{"formula": "Al1 Rh2 W1", "sg": "P4/mmm, #123", "xc": "GGA-PBEsol", "lowest optical phonon frequency at Γ (imaginary shown as negative) [cm-1]": 144.3, "direction-averaged CLTE at 300 K [ppm/K]": 7.336, "Grüneisen constant γ at 300 K": 2.082, "heat capacity at constant pressure (300 K) [J/(mol K)]": 93.36, "entropy at 298.15 K [J/(mol K)]": 114.56}
{"formula": "Ca1 Mg1 S2", "sg": "R-3m, #166", "xc": "PET-OMAD-S (machine-learned potential)", "lowest optical phonon frequency at Γ (imaginary shown as negative) [cm-1]": 176.9, "direction-averaged CLTE at 300 K [ppm/K]": 14.51, "linear thermal expansion coefficient perpendicular to the c axis at 300 K [ppm/K]": 15.63, "CTE ∥ c at 300 K [ppm/K]": 12.28, "Grüneisen constant γ at 300 K": 1.535, "heat capacity at constant pressure (300 K) [J/(mol K)]": 93.16}
{"formula": "Ge1 O8 Pb1 Si2", "sg": "Immm, #71", "xc": "PET-OMAD-S (machine-learned potential)", "lowest optical phonon frequency at Γ (imaginary shown as negative) [cm-1]": 92.73, "direction-averaged CLTE at 300 K [ppm/K]": 6.803, "Grüneisen constant γ at 300 K": 1.514, "heat capacity at constant pressure (300 K) [J/(mol K)]": 208.4, "entropy at 298.15 K [J/(mol K)]": 176.9}
{"formula": "Al1 Ga1 P2", "sg": "R3m, #160", "xc": "PET-OMAD-S (machine-learned potential)", "lowest optical phonon frequency at Γ (imaginary shown as negative) [cm-1]": 66.02, "direction-averaged CLTE at 300 K [ppm/K]": 4.738, "linear thermal expansion coefficient perpendicular to the c axis at 300 K [ppm/K]": 3.972, "CTE ∥ c at 300 K [ppm/K]": 6.270, "Grüneisen constant γ at 300 K": 0.607, "heat capacity at constant pressure (300 K) [J/(mol K)]": 85.92}
{"formula": "TiSeTe", "sg": "F-43m", "xc": "GGA-PBEsol", "lowest optical phonon frequency at Γ (imaginary shown as negative) [cm-1]": 78.26, "direction-averaged CLTE at 300 K [ppm/K]": 14.60, "Grüneisen constant γ at 300 K": 1.117, "heat capacity at constant pressure (300 K) [J/(mol K)]": 73.47, "entropy at 298.15 K [J/(mol K)]": 115.29}
{"formula": "PdAu", "sg": "Pmma", "xc": "PET-OMAD-S (machine-learned potential)", "lowest optical phonon frequency at Γ (imaginary shown as negative) [cm-1]": 66.18, "direction-averaged CLTE at 300 K [ppm/K]": 10.78, "Grüneisen constant γ at 300 K": 2.303, "heat capacity at constant pressure (300 K) [J/(mol K)]": 49.34, "entropy at 298.15 K [J/(mol K)]": 78.94}
{"formula": "As2 V1", "sg": "C2/m, #12", "xc": "PET-OMAD-S (machine-learned potential)", "lowest optical phonon frequency at Γ (imaginary shown as negative) [cm-1]": 143.6, "direction-averaged CLTE at 300 K [ppm/K]": 8.206, "Grüneisen constant γ at 300 K": 1.264, "heat capacity at constant pressure (300 K) [J/(mol K)]": 69.03, "entropy at 298.15 K [J/(mol K)]": 82.44}
{"formula": "As4 In5 Sb1", "sg": "I-4m2, #119", "xc": "PET-OMAD-S (machine-learned potential)", "lowest optical phonon frequency at Γ (imaginary shown as negative) [cm-1]": 37.31, "direction-averaged CLTE at 300 K [ppm/K]": 5.213, "Grüneisen constant γ at 300 K": 0.574, "heat capacity at constant pressure (300 K) [J/(mol K)]": 239.6, "entropy at 298.15 K [J/(mol K)]": 412.7}
{"formula": "Ba1 Ca1 Se2", "sg": "R-3m, #166", "xc": "r2SCAN meta-GGA", "lowest optical phonon frequency at Γ (imaginary shown as negative) [cm-1]": 94.48, "direction-averaged CLTE at 300 K [ppm/K]": 14.07, "linear thermal expansion coefficient perpendicular to the c axis at 300 K [ppm/K]": 14.36, "CTE ∥ c at 300 K [ppm/K]": 13.50, "Grüneisen constant γ at 300 K": 1.455, "heat capacity at constant pressure (300 K) [J/(mol K)]": 98.52}
{"formula": "Cd1 Mg1 O2", "sg": "I-42d, #122", "xc": "PET-OMAD-S (machine-learned potential)", "lowest optical phonon frequency at Γ (imaginary shown as negative) [cm-1]": 94.63, "direction-averaged CLTE at 300 K [ppm/K]": 2.408, "Grüneisen constant γ at 300 K": 0.333, "heat capacity at constant pressure (300 K) [J/(mol K)]": 79.80, "entropy at 298.15 K [J/(mol K)]": 90.20}
{"formula": "Al2 Ba1 S4", "sg": "I422, #97", "xc": "PET-OMAD-S (machine-learned potential)", "lowest optical phonon frequency at Γ (imaginary shown as negative) [cm-1]": 41.55, "direction-averaged CLTE at 300 K [ppm/K]": 15.88, "linear thermal expansion coefficient perpendicular to the c axis at 300 K [ppm/K]": 23.28, "CTE ∥ c at 300 K [ppm/K]": 1.078, "Grüneisen constant γ at 300 K": 1.062, "heat capacity at constant pressure (300 K) [J/(mol K)]": 155.33}
{"formula": "C5 Si4 Ti1", "sg": "Imm2, #44", "xc": "r2SCAN meta-GGA", "lowest optical phonon frequency at Γ (imaginary shown as negative) [cm-1]": 184.5, "direction-averaged CLTE at 300 K [ppm/K]": 2.328, "Grüneisen constant γ at 300 K": 0.669, "heat capacity at constant pressure (300 K) [J/(mol K)]": 144.7, "entropy at 298.15 K [J/(mol K)]": 100.4}
{"formula": "Y4PSb3", "sg": "Cmmm", "xc": "r2SCAN meta-GGA", "lowest optical phonon frequency at Γ (imaginary shown as negative) [cm-1]": 74.16, "direction-averaged CLTE at 300 K [ppm/K]": 10.77, "Grüneisen constant γ at 300 K": 1.567, "heat capacity at constant pressure (300 K) [J/(mol K)]": 194.88, "entropy at 298.15 K [J/(mol K)]": 294.32}
{"formula": "B4 La1 Zr1", "sg": "P6/mmm, #191", "xc": "r2SCAN meta-GGA", "lowest optical phonon frequency at Γ (imaginary shown as negative) [cm-1]": 145.1, "direction-averaged CLTE at 300 K [ppm/K]": 5.679, "linear thermal expansion coefficient perpendicular to the c axis at 300 K [ppm/K]": 5.208, "CTE ∥ c at 300 K [ppm/K]": 6.622, "Grüneisen constant γ at 300 K": 1.234, "heat capacity at constant pressure (300 K) [J/(mol K)]": 105.96}
{"formula": "B2 Bi1 P1", "sg": "R3m, #160", "xc": "PET-OMAD-S (machine-learned potential)", "lowest optical phonon frequency at Γ (imaginary shown as negative) [cm-1]": 114.0, "direction-averaged CLTE at 300 K [ppm/K]": 4.839, "linear thermal expansion coefficient perpendicular to the c axis at 300 K [ppm/K]": 5.443, "CTE ∥ c at 300 K [ppm/K]": 3.632, "Grüneisen constant γ at 300 K": 0.867, "heat capacity at constant pressure (300 K) [J/(mol K)]": 73.08}
{"formula": "Mg2 N2 Sr1", "sg": "P-3m1, #164", "xc": "PET-OMAD-S (machine-learned potential)", "lowest optical phonon frequency at Γ (imaginary shown as negative) [cm-1]": 139.7, "direction-averaged CLTE at 300 K [ppm/K]": 9.923, "linear thermal expansion coefficient perpendicular to the c axis at 300 K [ppm/K]": 9.858, "CTE ∥ c at 300 K [ppm/K]": 10.05, "Grüneisen constant γ at 300 K": 1.233, "heat capacity at constant pressure (300 K) [J/(mol K)]": 102.55}
{"formula": "Ca1 Mg1 Sn1", "sg": "Pnma, #62", "xc": "PET-OMAD-S (machine-learned potential)", "lowest optical phonon frequency at Γ (imaginary shown as negative) [cm-1]": 58.05, "direction-averaged CLTE at 300 K [ppm/K]": 18.83, "Grüneisen constant γ at 300 K": 1.508, "heat capacity at constant pressure (300 K) [J/(mol K)]": 73.23, "entropy at 298.15 K [J/(mol K)]": 109.41}
{"formula": "wurtzite GaAs", "sg": "P63mc", "xc": "GGA-PBEsol", "lowest optical phonon frequency at Γ (imaginary shown as negative) [cm-1]": 57.02, "direction-averaged CLTE at 300 K [ppm/K]": 5.904, "linear thermal expansion coefficient perpendicular to the c axis at 300 K [ppm/K]": 5.683, "CTE ∥ c at 300 K [ppm/K]": 6.345, "Grüneisen constant γ at 300 K": 0.719, "heat capacity at constant pressure (300 K) [J/(mol K)]": 46.68, "measured": "GaAs (F-43m): linear thermal expansion coefficient 6 10⁻⁶/K (approximate), Grüneisen parameter 0.75 (high-temperature value, thermal expansion), heat capacity 46.8 J/(mol K) (300 K); GaAs (zincblende, F-43m): linear thermal expansion coefficient 6 10⁻⁶/K, linear thermal expansion coefficient 6.05 10⁻⁶/K (300 K)"}
{"formula": "Al2 Ge1 Zr1", "sg": "I4/mmm, #139", "xc": "GGA-PBEsol", "lowest optical phonon frequency at Γ (imaginary shown as negative) [cm-1]": 90.91, "direction-averaged CLTE at 300 K [ppm/K]": 11.37, "linear thermal expansion coefficient perpendicular to the c axis at 300 K [ppm/K]": 9.862, "CTE ∥ c at 300 K [ppm/K]": 14.38, "Grüneisen constant γ at 300 K": 1.700, "heat capacity at constant pressure (300 K) [J/(mol K)]": 94.16}
{"formula": "fluorite-type Al2Cu", "sg": "Fm-3m", "xc": "GGA-PBEsol", "lowest optical phonon frequency at Γ (imaginary shown as negative) [cm-1]": 263.9, "direction-averaged CLTE at 300 K [ppm/K]": 12.00, "Grüneisen constant γ at 300 K": 1.531, "heat capacity at constant pressure (300 K) [J/(mol K)]": 68.97, "entropy at 298.15 K [J/(mol K)]": 76.59, "measured": "Al2Cu (I4/mcm): linear thermal expansion coefficient 16.1 10⁻⁶/K, heat capacity 73.56 J/(mol K) (290 to 373 K, mean over 17-100 C)"}
{"formula": "half-Heusler ZrPdGe", "xc": "GGA-PBEsol", "lowest optical phonon frequency at Γ (imaginary shown as negative) [cm-1]": 188.2, "direction-averaged CLTE at 300 K [ppm/K]": 7.600, "Grüneisen constant γ at 300 K": 1.597, "heat capacity at constant pressure (300 K) [J/(mol K)]": 71.28, "entropy at 298.15 K [J/(mol K)]": 96.15}
{"formula": "L21 ZrCu2In", "case": "at 4 gigapascals", "xc": "PET-OMAD-S (machine-learned potential)", "lowest optical phonon frequency at Γ (imaginary shown as negative) [cm-1]": 140.8, "direction-averaged CLTE at 300 K [ppm/K]": 12.56, "Grüneisen constant γ at 300 K": 2.035, "heat capacity at constant pressure (300 K) [J/(mol K)]": 97.64, "entropy at 298.15 K [J/(mol K)]": 144.64}
{"formula": "Si2 Sn1", "sg": "C2/m, #12", "xc": "r2SCAN meta-GGA", "lowest optical phonon frequency at Γ (imaginary shown as negative) [cm-1]": 75.41, "direction-averaged CLTE at 300 K [ppm/K]": 3.680, "Grüneisen constant γ at 300 K": 0.556, "heat capacity at constant pressure (300 K) [J/(mol K)]": 64.56, "entropy at 298.15 K [J/(mol K)]": 80.28}
{"formula": "Al3 B1 N2 P2", "sg": "P-4m2, #115", "xc": "GGA-PBEsol", "lowest optical phonon frequency at Γ (imaginary shown as negative) [cm-1]": 159.2, "direction-averaged CLTE at 300 K [ppm/K]": 3.519, "Grüneisen constant γ at 300 K": 0.717, "heat capacity at constant pressure (300 K) [J/(mol K)]": 137.84, "entropy at 298.15 K [J/(mol K)]": 107.28}